Simulation summary

[DFT-PBEsol] CaF2-type platinum dialuminide (PtAl2): lowest zone-centre optic mode frequency (negative when imaginary) = 239.3 cm-1, orientation-averaged linear thermal expansion coefficient α_L(300 K) = 8.137 10⁻⁶/K, mean Gruneisen parameter ⟨γ⟩ (300 K) = 1.534, isobaric heat capacity at 300 K = 69.51 J/(mol K), entropy at 298.15 K = 87.84 J/(mol K)
[DFT-PBEsol] tetragonal ordered InP0.75As0.25 (P-4m2): lowest zone-centre optic mode frequency (negative when imaginary) = 51.62 cm-1, orientation-averaged linear thermal expansion coefficient α_L(300 K) = 4.663 10⁻⁶/K, mean Gruneisen parameter ⟨γ⟩ (300 K) = 0.610, isobaric heat capacity at 300 K = 45.96 J/(mol K), entropy at 298.15 K = 67.96 J/(mol K)
[DFT-PBEsol] cubic AuGa2 (Fm-3m): lowest zone-centre optic mode frequency (negative when imaginary) = 142.7 cm-1, orientation-averaged linear thermal expansion coefficient α_L(300 K) = 15.51 10⁻⁶/K, mean Gruneisen parameter ⟨γ⟩ (300 K) = 1.876, isobaric heat capacity at 300 K = 75.09 J/(mol K), entropy at 298.15 K = 125.82 J/(mol K)
[PET-OMAD-S (machine-learned potential)] tetragonal TaMo2 (I4/mmm): lowest zone-centre optic mode frequency (negative when imaginary) = 160.7 cm-1, orientation-averaged linear thermal expansion coefficient α_L(300 K) = 5.276 10⁻⁶/K, α_⊥c(300 K) = 5.003 10⁻⁶/K, α_c at 300 K = 5.821 10⁻⁶/K, mean Gruneisen parameter ⟨γ⟩ (300 K) = 1.531, isobaric heat capacity at 300 K = 70.68 J/(mol K)
[DFT-PBEsol] half-Heusler YNiBi (F-43m): lowest zone-centre optic mode frequency (negative when imaginary) = 152.5 cm-1, orientation-averaged linear thermal expansion coefficient α_L(300 K) = 11.39 10⁻⁶/K, mean Gruneisen parameter ⟨γ⟩ (300 K) = 1.684, isobaric heat capacity at 300 K = 73.20 J/(mol K), entropy at 298.15 K = 112.08 J/(mol K)
[DFT (LDA)] cubic Li2PdAl (F-43m): lowest zone-centre optic mode frequency (negative when imaginary) = 211.6 cm-1, orientation-averaged linear thermal expansion coefficient α_L(300 K) = 16.00 10⁻⁶/K, mean Gruneisen parameter ⟨γ⟩ (300 K) = 1.457, isobaric heat capacity at 300 K = 87.68 J/(mol K), entropy at 298.15 K = 97.20 J/(mol K)
[DFT-PBEsol] L12 ScIn3: lowest zone-centre optic mode frequency (negative when imaginary) = 90.38 cm-1, orientation-averaged linear thermal expansion coefficient α_L(300 K) = 19.00 10⁻⁶/K, mean Gruneisen parameter ⟨γ⟩ (300 K) = 2.029, isobaric heat capacity at 300 K = 101.72 J/(mol K), entropy at 298.15 K = 169.84 J/(mol K)
[DFT (LDA)] rhombohedral NaYS2 (sodium yttrium sulfide) (R-3m): lowest zone-centre optic mode frequency (negative when imaginary) = 136.5 cm-1, orientation-averaged linear thermal expansion coefficient α_L(300 K) = 16.04 10⁻⁶/K, α_⊥c(300 K) = 11.68 10⁻⁶/K, α_c at 300 K = 24.76 10⁻⁶/K, mean Gruneisen parameter ⟨γ⟩ (300 K) = 1.390, isobaric heat capacity at 300 K = 94.20 J/(mol K)
[PET-OMAD-S (machine-learned potential)] cubic MgCNi3 (Pm-3m): lowest zone-centre optic mode frequency (negative when imaginary) = 157.2 cm-1, orientation-averaged linear thermal expansion coefficient α_L(300 K) = 10.28 10⁻⁶/K, mean Gruneisen parameter ⟨γ⟩ (300 K) = 1.764, isobaric heat capacity at 300 K = 105.50 J/(mol K), entropy at 298.15 K = 125.40 J/(mol K)
[DFT-PBEsol] ε-ZrH2 (I4/mmm): lowest zone-centre optic mode frequency (negative when imaginary) = 1069 cm-1, orientation-averaged linear thermal expansion coefficient α_L(300 K) = 5.362 10⁻⁶/K, mean Gruneisen parameter ⟨γ⟩ (300 K) = 1.217, isobaric heat capacity at 300 K = 29.679 J/(mol K), entropy at 298.15 K = 33.84 J/(mol K); vs measured: linear thermal expansion coefficient = 9.3 10⁻⁶/K (polycrystal, 297 to 573 K, X-ray diffraction), heat capacity = 31 J/(mol K) (single crystal, 298 K), standard entropy = 35 J/(mol K) (single crystal, 298 K)
[DFT-PBEsol] hcp technetium (Tc): lowest zone-centre optic mode frequency (negative when imaginary) = 51.61 cm-1, orientation-averaged linear thermal expansion coefficient α_L(300 K) = 7.030 10⁻⁶/K, α_⊥c(300 K) = 7.377 10⁻⁶/K, α_c at 300 K = 6.336 10⁻⁶/K, mean Gruneisen parameter ⟨γ⟩ (300 K) = 2.415, isobaric heat capacity at 300 K = 24.65 J/(mol K); vs measured: linear thermal expansion coefficient = 8.06 10⁻⁶/K (hcp), linear thermal expansion coefficient = 8.18 10⁻⁶/K (at 293 K), linear thermal expansion coefficient = 7.06 10⁻⁶/K (hcp, along c), heat capacity = 24.27 J/(mol K) (hexagonal)
[DFT-PBEsol] scheelite-type barium molybdate(VI) (BaMoO4), under 12 GPa: lowest zone-centre optic mode frequency (negative when imaginary) = 57.11 cm-1, orientation-averaged linear thermal expansion coefficient α_L(300 K) = 5.176 10⁻⁶/K, mean Gruneisen parameter ⟨γ⟩ (300 K) = 0.753, isobaric heat capacity at 300 K = 113.64 J/(mol K), entropy at 298.15 K = 135.24 J/(mol K); vs measured: BaMoO4 (I41/a) at ambient pressure: linear thermal expansion coefficient = 8.53 10⁻⁶/K (powder, 298 to 1273 K, high-temperature X-ray diffraction), heat capacity = 118.4 J/(mol K) (298.15 K, low-temperature calorimetry), standard entropy = 34.5 cal/(mol K) (298 K)
[DFT-PBEsol] tetragonal InAl2P2As (I-4m2): lowest zone-centre optic mode frequency (negative when imaginary) = 78.43 cm-1, orientationally averaged electronic relative permittivity ε_r,∞ = 9.573, orientation-averaged linear thermal expansion coefficient α_L(300 K) = 3.770 10⁻⁶/K, mean Gruneisen parameter ⟨γ⟩ (300 K) = 0.534, isobaric heat capacity at 300 K = 131.16 J/(mol K), entropy at 298.15 K = 162.18 J/(mol K)
[DFT-PBEsol] chalcopyrite CuAlS2 (I-42d): lowest zone-centre optic mode frequency (negative when imaginary) = 81.64 cm-1, orientation-averaged linear thermal expansion coefficient α_L(300 K) = 6.149 10⁻⁶/K, mean Gruneisen parameter ⟨γ⟩ (300 K) = 0.844, isobaric heat capacity at 300 K = 86.84 J/(mol K), entropy at 298.15 K = 107.00 J/(mol K)
[DFT-PBEsol] half-Heusler HfPdSn (F-43m): lowest zone-centre optic mode frequency (negative when imaginary) = 153.0 cm-1, orientation-averaged linear thermal expansion coefficient α_L(300 K) = 7.639 10⁻⁶/K, mean Gruneisen parameter ⟨γ⟩ (300 K) = 1.648, isobaric heat capacity at 300 K = 72.54 J/(mol K), entropy at 298.15 K = 108.90 J/(mol K)
[PET-OMAD-S (machine-learned potential)] cubic Pb2Si (Fm-3m): lowest zone-centre optic mode frequency (negative when imaginary) = 76.36 cm-1, orientation-averaged linear thermal expansion coefficient α_L(300 K) = 21.61 10⁻⁶/K, mean Gruneisen parameter ⟨γ⟩ (300 K) = 1.961, isobaric heat capacity at 300 K = 76.29 J/(mol K), entropy at 298.15 K = 157.80 J/(mol K)
[DFT-PBEsol] hcp Hf (P63/mmc), at 3 GPa: lowest zone-centre optic mode frequency (negative when imaginary) = 77.89 cm-1, orientation-averaged linear thermal expansion coefficient α_L(300 K) = 5.650 10⁻⁶/K, mean Gruneisen parameter ⟨γ⟩ (300 K) = 1.072, isobaric heat capacity at 300 K = 25.11 J/(mol K), entropy at 298.15 K = 44.27 J/(mol K); vs measured: Hf (P63/mmc) at ambient pressure: linear thermal expansion coefficient = 6 10⁻⁶/K (97.0 wt% Hf), Grüneisen parameter = 0.98; Hf (hcp, P63/mmc) at ambient pressure: heat capacity = 6.15 cal/(mol K) (298.15 K); Hf (α hexagonal, P63/mmc) at ambient pressure: standard entropy = 43.6 J/(mol K)
[DFT-PBEsol] scheelite strontium tungsten oxide (SrWO4): lowest zone-centre optic mode frequency (negative when imaginary) = 67.60 cm-1, orientation-averaged linear thermal expansion coefficient α_L(300 K) = 11.77 10⁻⁶/K, mean Gruneisen parameter ⟨γ⟩ (300 K) = 1.139, isobaric heat capacity at 300 K = 116.58 J/(mol K), entropy at 298.15 K = 141.84 J/(mol K); vs measured: linear thermal expansion coefficient = 8.61 10⁻⁶/K (in the basal plane, 303.15 to 773.15 K, dilatometry along a), heat capacity = 125.5 J/(mol K) (298 K), standard entropy = 134 J/(mol K) (298 K)
[DFT-PBEsol] trigonal Pb3STe2 (P-3m1): lowest zone-centre optic mode frequency (negative when imaginary) = 42.48 cm-1, orientation-averaged linear thermal expansion coefficient α_L(300 K) = 19.69 10⁻⁶/K, α_⊥c(300 K) = 20.38 10⁻⁶/K, α_c at 300 K = 18.32 10⁻⁶/K, mean Gruneisen parameter ⟨γ⟩ (300 K) = 2.179, isobaric heat capacity at 300 K = 153.00 J/(mol K)
[DFT-PBEsol] In2AlP2As (I-4m2): lowest zone-centre optic mode frequency (negative when imaginary) = 55.27 cm-1, orientation-averaged linear thermal expansion coefficient α_L(300 K) = 4.160 10⁻⁶/K, mean Gruneisen parameter ⟨γ⟩ (300 K) = 0.563, isobaric heat capacity at 300 K = 135.06 J/(mol K), entropy at 298.15 K = 185.28 J/(mol K)
[DFT-PBEsol] marcasite FeS2 (Pnnm): lowest zone-centre optic mode frequency (negative when imaginary) = 209.0 cm-1, orientation-averaged linear thermal expansion coefficient α_L(300 K) = 7.185 10⁻⁶/K, mean Gruneisen parameter ⟨γ⟩ (300 K) = 1.457, isobaric heat capacity at 300 K = 60.90 J/(mol K), entropy at 298.15 K = 50.61 J/(mol K); vs measured: heat capacity = 62 J/(mol K) (marcasite), standard entropy = 53.87 J/(mol K) (marcasite, 298 K); FeS2 (pyrite, Pa-3): linear thermal expansion coefficient = 9.08 10⁻⁶/K (313 K), Grüneisen parameter = 1.47
[PET-OMAD-S (machine-learned potential)] trigonal ordered In0.5Ga0.5N (P3m1): lowest zone-centre optic mode frequency (negative when imaginary) = 100.5 cm-1, orientation-averaged linear thermal expansion coefficient α_L(300 K) = 4.264 10⁻⁶/K, α_⊥c(300 K) = 5.370 10⁻⁶/K, α_c at 300 K = 2.052 10⁻⁶/K, mean Gruneisen parameter ⟨γ⟩ (300 K) = 0.814, isobaric heat capacity at 300 K = 38.10 J/(mol K)
[DFT-PBEsol] orthorhombic Ga3PSb2 (Imm2): lowest zone-centre optic mode frequency (negative when imaginary) = 51.91 cm-1, orientation-averaged linear thermal expansion coefficient α_L(300 K) = 6.207 10⁻⁶/K, mean Gruneisen parameter ⟨γ⟩ (300 K) = 0.741, isobaric heat capacity at 300 K = 140.04 J/(mol K), entropy at 298.15 K = 208.50 J/(mol K)
[DFT-PBEsol] CaCrO4 (I41/amd): lowest zone-centre optic mode frequency (negative when imaginary) = 63.46 cm-1, orientation-averaged linear thermal expansion coefficient α_L(300 K) = 8.222 10⁻⁶/K, α_⊥c(300 K) = 5.041 10⁻⁶/K, α_c at 300 K = 14.58 10⁻⁶/K, mean Gruneisen parameter ⟨γ⟩ (300 K) = 0.835, isobaric heat capacity at 300 K = 110.82 J/(mol K); vs measured: linear thermal expansion coefficient = 20.6 10⁻⁶/K (powder, along c, 298 to 848 K, variable-temperature X-ray diffraction)